PBEsol gives Co7Ru [I4/mmm] (remark: doubtful: it relaxed to a cell whose proportions differ from the given one's by over 8%) a volume of 11.0 Å³/atom.
r2SCAN gives NaGeSbO5 [C2/c] a volume of 12.3 Å³/atom. In experiments on it, the volume is 12.21 Å³/atom (diffraction).
r2SCAN predicts that LiMn2F9 [P321] has a volume of 11.6 Å³/atom.
PBEsol gives Cu4SnPbSe6 [Cm] a volume of 23.3 Å³/atom.
LAK gives VMo [Cmmm] a volume of 15.1 Å³/atom.
r2SCAN gives PbCdSTe [R3m] a volume of 27.2 Å³/atom.
r2SCAN predicts that Ca2NiPdSn4 [Amm2] has a volume of 22.5 Å³/atom.
r2SCAN predicts that Zr5Fe [C2/m] has a volume of 21.1 Å³/atom.